Crystal	Symmetry	System	Theory	Pourbaix decomposition energy at pH 7 and 1.23 V [eV per atom]	Mole fraction of constituent elements other than O and H leached or evolved as gas at 1.23 V, pH 7 [%]	Volume ratio of oxygen-containing solid products to the parent phase at pH 7 and 1.23 V
PrAsSe	P4/nmm, #129	pH: 7	a Pourbaix diagram (r2SCAN+rVV10, with tabulated energies of ions and oxides)	4.53	33	1.1